We ran DFT-r2SCAN on intermetallic TiPdZn [I4mm] and found that its modulus of rigidity is 39.8 GPa, its Young modulus is 110 GPa, its Poisson's ratio σ is 0.38, its D_calc is 8.15 g cm⁻³, its incompressibility K is 148 GPa and its universal anisotropic index is 17.
When Sr2Sc2O5 (strontium scandium oxide) [C2/m] is calculated with DFT-r2SCAN, the modulus of rigidity is 45.9 GPa, the Young modulus is 117 GPa, the Poisson's ratio σ is 0.28, the D_calc is 4.32 g cm⁻³, the incompressibility K is 67.8 GPa and the universal anisotropic index is 3.7.
When Th2S3-type titanium sesquioxide is calculated with r2SCAN+U, the modulus of rigidity is 137 GPa and the Young modulus is 338 GPa. Experiment gives Ti2O3 (R-3c) a shear modulus of 94.5 GPa.
When Ni15O28 (nickel oxide) [P1] is calculated with r2SCAN+U, the modulus of rigidity is 47.8 GPa, the Young modulus is 117 GPa, the Poisson's ratio σ is 0.22, the D_calc is 4.90 g cm⁻³, the incompressibility K is 34.0 GPa and the universal anisotropic index is 12.
We ran r2SCAN+rVV10 on Cs3BaSrAu4Bi [R3m] and found that its modulus of rigidity is 13 GPa and its Young modulus is 32 GPa.
When zinc-blende cuprous chloride is calculated with DFT-r2SCAN, the modulus of rigidity is 9.3 GPa, the Young modulus is 26.3 GPa, the Poisson's ratio σ is 0.42, the D_calc is 4.28 g cm⁻³, the incompressibility K is 56.9 GPa and the universal anisotropic index is 1.1. As measured, CuCl (F-43m) has a shear modulus of 8.9 GPa, a Young's modulus of 24.8 GPa, a Poisson's ratio of 0.396 (zincblende, Hill average from single-crystal stiffnesses, ultrasonic pulse), a density of 4.14 g/cm³ (nantokite, measured specific gravity) and a bulk modulus of 38.1 GPa (powder, high-pressure neutron diffraction).
When C11H11ClN2O2S [P-1] is calculated with r2SCAN+rVV10, the modulus of rigidity is 5.0 GPa, the Young modulus is 13.2 GPa, the Poisson's ratio σ is 0.32, the D_calc is 1.58 g cm⁻³, the incompressibility K is 11.2 GPa and the universal anisotropic index is 4.6.
We ran DFT-r2SCAN on Zn2Pd3O8 (zinc palladium oxide) [C2/m] and found that its modulus of rigidity is 30.3 GPa, its Young modulus is 85.0 GPa, its Poisson's ratio σ is 0.40, its D_calc is 6.57 g cm⁻³, its incompressibility K is 142 GPa and its universal anisotropic index is 40.
We ran DFT-r2SCAN on Ni12Al11Si (nickel aluminum silicide) [P-3m1] and found that its modulus of rigidity is 86 GPa and its Young modulus is 223 GPa.
When Cs2Cu3SnF12 (cesium copper tin fluoride) [P2_1/c] is calculated with DFT-r2SCAN, the modulus of rigidity is 18.9 GPa, the Young modulus is 47.6 GPa, the Poisson's ratio σ is 0.26, the D_calc is 4.52 g cm⁻³, the incompressibility K is 32.1 GPa and the universal anisotropic index is 0.38.
When Nb2Si (niobium silicide) [I4/mcm] is calculated with DFT-r2SCAN, the modulus of rigidity is 107 GPa and the Young modulus is 273 GPa.
We ran r2SCAN+rVV10 on SbTe2 [Cmce] and found that its modulus of rigidity is 12.3 GPa, its Young modulus is 33.6 GPa, its Poisson's ratio σ is 0.37, its D_calc is 6.63 g cm⁻³, its incompressibility K is 38.8 GPa and its universal anisotropic index is 1.8.
We ran DFT-r2SCAN on tetragonal yttrium oxyfluoride and found that its modulus of rigidity is 57 GPa and its Young modulus is 150 GPa.
We ran DFT-r2SCAN on rhombohedral perovskite praseodymium aluminate and found that its modulus of rigidity is 124 GPa and its Young modulus is 310 GPa.
We ran DFT-r2SCAN on intermetallic ScIrPdSn [F-43m] and found that its modulus of rigidity is 35.5 GPa, its Young modulus is 99.5 GPa, its Poisson's ratio σ is 0.40, its D_calc is 11.2 g cm⁻³, its incompressibility K is 166 GPa and its universal anisotropic index is 7.3.
When TiPtSi [F-43m] is calculated with DFT-r2SCAN, the modulus of rigidity is 77.6 GPa, the Young modulus is 203 GPa, the Poisson's ratio σ is 0.31, the D_calc is 8.91 g cm⁻³, the incompressibility K is 180 GPa and the universal anisotropic index is 0.50.
We ran DFT-r2SCAN on Zr2CuGeSi3 [Cmcm] and found that its modulus of rigidity is 94.6 GPa, its Young modulus is 229 GPa, its Poisson's ratio σ is 0.21, its D_calc is 5.86 g cm⁻³, its incompressibility K is 131 GPa and its universal anisotropic index is 0.30.
We ran DFT-r2SCAN on divanadium phosphide [Pnma] and found that its modulus of rigidity is 115 GPa and its Young modulus is 294 GPa.
When intermetallic Sc5Ni2Bi [I4/mcm] is calculated with DFT-r2SCAN, the modulus of rigidity is 16.1 GPa, the Young modulus is 44.0 GPa, the Poisson's ratio σ is 0.37, the D_calc is 5.53 g cm⁻³, the incompressibility K is 51.6 GPa and the universal anisotropic index is 8.8.
We ran DFT-r2SCAN on CsK2Fe8Te8 (cesium potassium iron telluride) [Immm] and found that its modulus of rigidity is 12 GPa and its Young modulus is 31 GPa.
When Cr2Fe5SiB2 [P4/mbm] is calculated with DFT-r2SCAN, the modulus of rigidity is 147 GPa, the Young modulus is 350 GPa, the Poisson's ratio σ is 0.19, the D_calc is 7.24 g cm⁻³, the incompressibility K is 184 GPa and the universal anisotropic index is 0.45.
When Y2Ti3O9 (yttrium titanium oxide) [Pnma] is calculated with DFT-r2SCAN, the modulus of rigidity is 101 GPa, the Young modulus is 256 GPa, the Poisson's ratio σ is 0.27, the D_calc is 4.71 g cm⁻³, the incompressibility K is 184 GPa and the universal anisotropic index is 0.12.
We ran DFT-r2SCAN on BaNi6B4 (barium nickel boride) [P-3m1] and found that its modulus of rigidity is 44.9 GPa, its Young modulus is 123 GPa, its Poisson's ratio σ is 0.37, its D_calc is 6.53 g cm⁻³, its incompressibility K is 157 GPa and its universal anisotropic index is 4.9.
We ran DFT-r2SCAN on Mn4FeGe3 (manganese iron germanide) [P-31m] and found that its modulus of rigidity is 59.9 GPa, its Young modulus is 152 GPa, its Poisson's ratio σ is 0.27, its D_calc is 7.39 g cm⁻³, its incompressibility K is 108 GPa and its universal anisotropic index is 0.62.